DFT-PBEsol gives ScAl2Si (I4/mmm) an elastic constant C13 of 36.66 GPa, an elastic constant C33 of 180.1 GPa, an elastic constant C44 of 78.76 GPa, a Drude plasma energy (mean over directions) of 5.506 eV, a Drude plasma energy (in the basal plane) of 5.576 eV and a Drude plasma energy (along c) of 5.363 eV.
DFT-PBEsol gives tetragonal ScIn₂Al intermetallic (I4̄m2, no. 119) an elastic constant C13 of 40.70 GPa, an elastic constant C33 of 131.4 GPa, an elastic constant C44 of 44.30 GPa, a Poisson's ratio (Hill average) of 0.238, a longitudinal speed of sound in a polycrystal of 4.747 km/s and a transverse speed of sound in a polycrystal of 2.782 km/s.
DFT-HSE06 gives InAlBP3 (P3m1) an elastic constant C13 of 52.05 GPa, an elastic constant C33 of 235.2 GPa, an elastic constant C44 of 44.89 GPa, a Poisson's ratio (Hill average) of 0.268, a Vickers hardness (empirical estimate) of 7.529 GPa and a longitudinal speed of sound in a polycrystal of 6.644 km/s.
DFT-PBEsol gives rhombohedral cesium scandium sulfide (CsScS₂) (R3̄m, no. 166) an elastic constant C13 of 28.23 GPa, an elastic constant C33 of 112.4 GPa, an elastic constant C44 of 31.17 GPa, a Poisson's ratio (Hill average) of 0.244, a longitudinal speed of sound in a polycrystal of 4.788 km/s and a transverse speed of sound in a polycrystal of 2.786 km/s.
DFT-PBEsol predicts that Ag2InAlTe4 (I-4) has an elastic constant C13 of 40.66 GPa, an elastic constant C33 of 58.71 GPa, an elastic constant C44 of 21.84 GPa, a Poisson's ratio (Hill average) of 0.348, a longitudinal speed of sound in a polycrystal of 3.450 km/s and a transverse speed of sound in a polycrystal of 1.664 km/s.
SG4 gives Sc2InGaO6 (P-3m1) an elastic constant C13 of 85.62 GPa, an elastic constant C33 of 261.1 GPa, an elastic constant C44 of 62.96 GPa, a Poisson's ratio (Hill average) of 0.380, a longitudinal speed of sound in a polycrystal of 6.665 km/s and a transverse speed of sound in a polycrystal of 2.930 km/s.
DFT-r2SCAN predicts that tetragonal Co₂FeAl intermetallic (I4/mmm, no. 139) has an elastic constant C13 of 152.6 GPa, an elastic constant C33 of 303.3 GPa, an elastic constant C44 of 163.0 GPa, a largest spin moment on one atom of 2.946 μB, a Poisson's ratio (Hill average) of 0.254 and a longitudinal speed of sound in a polycrystal of 7.014 km/s. In experiments on CoFe0.5Al0.5 (Pm-3m), the ordered moment is 2.68 μB (film, 10 nm, for Fe, 300 K, XMCD sum rules).
DFT-PBEsol predicts that tetragonal Cs₂MgGeS₄ (I4̄2m, no. 121) has an elastic constant C13 of 7.13 GPa, an elastic constant C33 of 103.0 GPa, an elastic constant C44 of 8.22 GPa, a Poisson's ratio (Hill average) of 0.294, a longitudinal speed of sound in a polycrystal of 3.366 km/s and a transverse speed of sound in a polycrystal of 1.819 km/s.
DFT-PBEsol predicts that trigonal potassium rhodium sulfide (KRhS₂) (P3̄m1, no. 164) has an elastic constant C13 of 39.80 GPa, an elastic constant C33 of 111.6 GPa, an elastic constant C44 of 31.62 GPa, a Poisson's ratio (Hill average) of 0.279, a longitudinal speed of sound in a polycrystal of 5.321 km/s and a transverse speed of sound in a polycrystal of 2.948 km/s.